Calculated properties

Within PBEsol, cubic Ti$_2$Co in Fm$\bar{3}$m, cubic (remark: doubtful) is found to have a mean Fermi speed of 2.817 10⁵ m/s. The (11-20) surface of Ni2GaAl2 in P3m1 (4.0 Å film) was studied in LDA, where its surface formation energy equals 1.91 J/m². A15 IrNb$_3$ was studied in r²SCAN, where its volume equals 17.0 Å^3/atom. Experimentally, IrNb3 (Pm-3n) has a volume of 16.89 Å³/atom (diffraction). orthorhombic TiNiNa$_2$O$_4$ in Pmma, orthorhombic was studied in r²SCAN, where its largest atomic magnetic moment equals 1.59 μ_B, its magnetisation μ$_{0M}$ equals 0.00 T and its lowest energy among non-FM spin configurations, referenced to FM equals -60 meV per magnetic atom. RbAl(SO4)2 in P-3 was studied in r²SCAN+rVV10, where its mass per unit volume equals 3.21 g/cm^3, its energy relative to competing phases equals -40 meV atom⁻¹ and its cohesive energy of the solid equals 4.90 eV atom⁻¹. InGaTe2 in R3m was studied in derived from a calculation of effective masses (r²SCAN on HSE06+D3's structure, without spin-orbit coupling), where its electron–hole directional contrast (r2SCAN) equals 17.8. Within PBEsol, tetragonal ZrHfN$_2$ in P4/mmm, tetragonal is found to have a density of states within about 0.2 eV of the Fermi energy of 0.308 states/eV per atom, a mean Fermi speed of 10.11 10⁵ m/s, a VRH shear modulus G of 164.3 GPa, a VRH Young's modulus of 411.6 GPa, a C$_{11}$ of 487.9 GPa and a C$_{12}$ of 225.9 GPa. antifluorite lithium telluride (+1.2% [111] uniaxial strain) was studied in PBEsol, where its min. optical phonon freq. at Γ (imag. as negative) equals 248.7 1/cm, its lattice thermal conductivity at 300 K, averaged over x, y and z equals 7.923 W/m-K, its in-plane (⊥ c) lattice thermal conductivity at 300 K equals 7.923 W/m-K, its lattice thermal conductivity in the c direction at 300 K equals 7.923 W/m-K and its average lattice thermal conductivity of the isotopically pure crystal at 300 K equals 8.542 W/m-K. Within PBE, cubic NbTaSi$_2$ in Fm$\bar{3}$m, cubic is found to have an enthalpy of formation of -0.14 eV atom⁻¹. Within PBEsol, B2 YAu in Pm-3m is found to have a mass per unit volume of 10.61 g/cm^3, a mean distance to the closest neighbouring atom of 3.074 Å, a lattice parameter a of 3.550 Å and an average Au-site bond length (8 nearest neighbors) of 3.074 Å. Measurements on YAu (Pm-3m) find a = 3.559 Å (CsCl type, 298 K). Within SevenNet-0 (machine-learned potential), zinc-blende boron nitride is found to have a VRH shear modulus G of 237.9 GPa, a VRH Young's modulus of 588.8 GPa, a C$_{11}$ of 585.8 GPa, a C$_{12}$ of 268.0 GPa, a C$_{44}$ of 311.8 GPa and an isotropic Poisson ratio (VRH) of 0.238. In the lab, it shows a shear modulus of 405 GPa (cubic, polycrystal, 298 K), a Young's modulus of 900 GPa (cubic, polycrystal, sintered), a C11 of 820 GPa (cubic, 298 K), a C12 of 190 GPa (cubic (c-BN)), a C44 of 480 GPa (cubic) and a Poisson's ratio of 0.121 (cubic, 298 K, isotropic aggregate average from single-crystal elastic constants). hexagonal ScTi$_2$N in P6$_3$/mmc, hexagonal was studied in PET-OMat-S (machine-learned potential), where its min. optical phonon freq. at Γ (imag. as negative) equals 46.47 1/cm. hexagonal SnNaAs in P6$_3$mc, hexagonal was studied in PET-OMAD-S (machine-learned potential), where its C$_{44}$ equals 12.32 GPa, its isotropic Poisson ratio (VRH) equals 0.260, its longitudinal sound speed in the polycrystalline material equals 3.314 km/s, its polycrystalline transverse sound velocity equals 1.889 km/s and its Θ$_D$ (elastic) equals 208.8 K. hexagonal AlInO$_3$ in P6$_3$/mmc, hexagonal was studied in HSE06, where its calculated electronic band gap equals 4.10 eV. tetragonal FeMn$_2$OF$_5$ in P$\bar{4}$2$_1$m, tetragonal was studied in r²SCAN+U, where its enthalpy of formation equals -2.65 eV atom⁻¹. tetragonal lithium beryllium silicate in I$\bar{4}$2m, tetragonal (temperature: 300) was studied in Boltzmann equation in PET-MAD, on a structure that the potential relaxed and DFT didn't, where its direction-averaged lattice thermal conductivity at 300 K from the phonon BTE with a machine-learning interatomic potential equals 52.93 W/m-K, its MLIP-BTE lattice thermal conductivity κ$_L$ in the best-conducting direction at 300 K equals 66.23 W/m-K, its lowest principal lattice thermal conductivity (LTC) at 300 K from a phonon BTE calculation with a machine learning potential (MLP) equals 26.33 W/m-K, its κ$_L$,max/κ$_L$,min at 300 K (MLIP, BTE) equals 2.52, its directionally averaged lattice thermal conductivity κ$_L$ of the isotopically pure crystal at 300 K from the phonon BTE with an ML potential equals 55.14 W/m-K and its average fractional linewidth Γ/ω at T = 300 K from the phonon BTE with an ML potential equals 0.5 %.